Calculations on La5Pb3P (P6_3/mcm) with HSE06 yield a computed E_g of 0.00 eV.
Calculations on NiCuAu (Cmcm) with r²SCAN yield a total magnetic moment per atom of 0.09 μ_B/atom.
Calculations on aluminum at the cadmium position (next to 3 S and 1 Se) in Mg3Cd3S2Se4 (P3m1) (on 1 of 12 sublattice sites) with HSE06 yield a computed maximum bandgap in the neighbourhood of the Fermi energy of 1.485 eV and a computed HOMO-LUMO gap of 0.000 eV.
With r2SCAN+rVV10, we obtain for BaSrCuSi (R3m) an E_coh of 3.61 eV/atom and a mass density of 3.95 g/cm^3.
Calculations on body-centered cubic tungsten(110)/Sb2Te(0001) with r2SCAN+rVV10 yield a work of interfacial separation of 2.12 J/m2, a minimum atom–atom distance between film and substrate of 2.65 Å and a contact potential difference (CPD) of 0.67 eV.
Calculations on zirconium at the antimony position in Ag3SbS4 (Pmn2_1) with a hydrogen-like model (on r2SCAN's band mass) (remark: a hydrogen-like estimate) yield an acceptor charge transition level referenced to the VBM of 0.09 eV and an energy separation between the deepest defect level and the nearest band edge of 0.09 eV.
Calculations on PbCuOSe (P4/nmm) with r²SCAN yield a formation energy from the elements of -0.70 eV/atom.
With PET-OMat-S (machine-learned potential), we obtain for Ir3Ga2B (Pmm2) a lowest optical phonon frequency at Γ (imaginary shown as negative) of 52.69 cm⁻¹.
With r2SCAN+U, we obtain for Cs2Fe2VO5(PO4) (C2/m) a K_0 of 32 GPa.
With r²SCAN, we obtain for CaCoN3 (Pmma) a total magnetic moment per atom of 0.00 μ_B/atom.
Calculations on TiIrPt (P63/mmc) with r²SCAN yield a ρ × λ parallel to the c axis of 9.748 10⁻¹⁶ Ω m².
With HSE06, we obtain for strontium orthovanadate (R-3m) a computed direct gap E_g^dir of 5.58 eV, a mass density of 4.46 g/cm^3 and an energy relative to the most stable decomposition products of -69 meV atom⁻¹. As measured, it has a band gap of 3.75 eV (powder, UV-vis diffuse reflectance).
Calculations on BaRuIn3 (Pm-3m) with r²SCAN yield a mean net atomic charge of Ba from Bader analysis of 1.13 e, a mean net atomic charge of Ru from Bader analysis of -0.99 e and a mean net atomic charge of In from Bader analysis of -0.05 e.
Calculations on MgNi4In (F-43m) with r²SCAN yield a real part of the dielectric constant at a wavelength of 633 nm of -13 and an Im(ε) at 633 nm of 16.
Calculations on SD-Li2PO2N with r²SCAN yield an EFG tensor eigenvalue V_zz for Li of -0.051 ×10²¹ V/m², an EFG asymmetry parameter η at the Li site of 1, an abs(C_Q) for Li of 0.049 MHz, a max. NQR freq. (Li) of 0.028 MHz, an EFG tensor eigenvalue V_zz for P of -0.65 ×10²¹ V/m² and an EFG asymmetry parameter η at the P site of 0.39.
Calculations on lanthanum tantalate (Cmc2_1) with HSE06 yield a volume per atom of 13.7 A^3/atom. Experiment gives it a volume of 13.63 Å³/atom (diffraction).
Calculations on a scandium–oxygen defect pair (Sc(Al)–O(N)) in w-aluminum nitride with HSE06 yield a binding energy E_b (O(N)[+] + Sc(Al)[0] -> (O(N)–Sc(Al))[+], positive means attraction) of 0.34 eV, a binding energy E_b (O(N)[0] + Sc(Al)[0] -> (O(N)–Sc(Al))[0], positive means attraction) of 0.84 eV and a binding energy E_b (O(N)[−] + Sc(Al)[0] -> (O(N)–Sc(Al))[−], positive means attraction) of 0.66 eV.
Calculations on amorphous Si40H30N30 at 2.287 g/cm³ with r2SCAN with HSE06's shift (remark: a learned potential made the glass; this method failed a lab check: refractive index) yield an index of refraction (n) for 633 nm light of 2.354.
Calculations on stannite-type CuZn2InS4 with r²SCAN yield a specific isochoric heat capacity c_v at T = 298 K of 0.415 J/g·K.
With r²SCAN, we obtain for Cu3PtO6 (R3) a DOS(E_F) (with SOC) of 0.29 per eV per atom and a cohesive energy including spin-orbit coupling of 4.00 eV/atom.
With r²SCAN, we obtain for NiCu2Be2 (P4/mmm) a formation energy from the elements of -0.22 eV/atom.
Calculations on HfPtSb (Pnma) with HSE06 yield a computed E_g of 0.00 eV.
Calculations on YTa2CrC4 (Cmcm) with r2SCAN + spin-orbit coupling yield an orbital contribution to the Y magnetic moment with spins oriented along the a axis of -0.001 μB, an orbital contribution to the Cr magnetic moment with spins oriented along the a axis of -0.005 μB, an orbital moment μ_L of Y for b-axis magnetisation of -0.002 μB and an orbital moment μ_L of Cr for b-axis magnetisation of 0.000 μB.
With r²SCAN, we obtain for Ti4CuSnC2 (P-6m2) a ħω_p (intraband, unscreened) of 3.49 eV, a lowest unscreened intraband plasma energy over electric-field directions of 2.43 eV, a lowest plasmon excitation energy of 15.60 eV, a solar absorptance of an opaque sample of 47 %, a visible light transmission (VLT) through a 10 nm film of 28 % and a spectral width of the hyperbolic regime of 0.00 eV.